{"compound": "CrV2Te6", "space_group": "C2/m", "method": "HSE06 hybrid DFT", "calculated bandgap [eV]": 0.00}
{"compound": "Fe1 Mn3 S6", "space_group": "R-3, no. 148", "method": "HSE06 hybrid DFT", "calculated bandgap [eV]": 0.00}
{"compound": "Fe1 Mo1 O4", "space_group": "C2, no. 5", "method": "HSE06 hybrid DFT", "calculated bandgap [eV]": 1.49}
{"compound": "KNa2YCl6", "space_group": "R3", "method": "HSE06 hybrid DFT", "calculated bandgap [eV]": 6.84}
{"compound": "Cu6 Mn1 Sn1", "space_group": "Amm2, no. 38", "method": "r2SCAN meta-GGA", "calculated bandgap [eV]": 0.00}
{"compound": "Gd1 Ge2 O7 Sc1", "space_group": "C2, no. 5", "method": "r2SCAN meta-GGA", "calculated bandgap [eV]": 4.63}
{"compound": "Mg4Ag2Ga5", "space_group": "P2/m", "method": "r2SCAN meta-GGA", "calculated bandgap [eV]": 0.00}
{"compound": "Ba1 C2 Ru2", "space_group": "I4/mmm, no. 139", "method": "MS1", "calculated bandgap [eV]": 0.00}
{"compound": "dugganite-type Pb₃Mn₃(TeO₆)(PO₄)₂", "method": "r2SCAN+U", "calculated bandgap [eV]": 2.58}
{"compound": "Mn1 S2", "space_group": "P-3m1, no. 164", "method": "r2SCAN+SOC", "calculated bandgap [eV]": 0.17, "observed": "Mn1 S2 (Pa-3): band gap 2.0 eV (approximate value quoted from Zhou et al.)"}
{"compound": "Ca1 Ni1 O10 Si4", "space_group": "P2, no. 3", "method": "HSE06 hybrid DFT", "calculated bandgap [eV]": 3.65}
{"compound": "Ge1 Ir2 Si1 Ti2", "space_group": "P-6m2, no. 187", "method": "DFT (PBEsol)", "calculated bandgap [eV]": 0.00}